{"compound": "HgIn2S4", "space_group": "Fd-3m", "method": "r²SCAN", "calculated minimum direct energy gap [eV]": 1.19, "lab value": "smallest direct gap 1.75 eV (optical reflection)"}